With DFT-r2SCAN, we obtain for Ir5RuV6 in P2/m, monoclinic a N(E_F) with SOC of 0.84 per eV per atom and a SOC-corrected cohesive energy of 5.99 eV per atom.

Calculations on SmN (samarium nitride) in Fm-3m, cubic with DFT-HSE06 (remark: 4f levels left out) yield a calculated minimum direct energy gap of 0.89 eV. Experiment gives SmN (rock salt, Fm-3m) a smallest direct gap of 1.0 eV (film, 300 K, optical reflection and transmission).

Calculations on BiYSiO5 in Pbca, orthorhombic with DFT-r2SCAN yield a convex hull distance ΔE_hull of 0.0 meV atom⁻¹, an atomization energy per atom of 6.00 eV per atom, a theoretical density of 6.31 g cm⁻³ and a DFT+SOC formation energy of -2.786 eV per atom.

With DFT-r2SCAN, we obtain for Sn3PdLa in I4mm, tetragonal an average La Bader charge of 1.52 e, an average Pd Bader charge of -0.94 e and an average Sn Bader charge of -0.19 e.

With DFT-HSE06, we obtain for VCrI4 in P-1, triclinic a calculated minimum direct energy gap of 2.21 eV and a calculated SOC-corrected band gap of 2.16 eV.

With DFT-r2SCAN, we obtain for PtFe2Ti in P4/mmm, tetragonal a V_zz at the Ti nucleus of 0.43 ×10²¹ V/m², a (V_xx − V_yy)/V_zz at the Ti site of 0.00, an absolute value of eQV_zz/h at the titanium nucleus of 2.60 MHz, a position of the highest-frequency peak in the titanium NQR spectrum of 0.557 MHz, a V_zz at the Fe nucleus of 3.06 ×10²¹ V/m² and a (V_xx − V_yy)/V_zz at the Fe site of 0.98.

Calculations on Fe2P-type Pd2Ge with HSE06 + SOC yield an undoped electrical conductivity over relaxation time at 300 K of 550 ×10¹⁸ per Ω m s, an undoped electrical conductivity over relaxation time at 600 K of 550 ×10¹⁸ per Ω m s and an undoped electrical conductivity over relaxation time at 900 K of 550 ×10¹⁸ per Ω m s.

Calculations on NiMgRb2F6 in P4/mmm, tetragonal with r²SCAN+U yield a mean-field estimate of the ordering temperature of 84 K, a paramagnetic Curie–Weiss temperature of -85 K, a spin-wave bandwidth of 22 meV, a maximum magnon velocity of 13 km/s and a slowest spin-wave velocity v_sw of 1.6 km/s.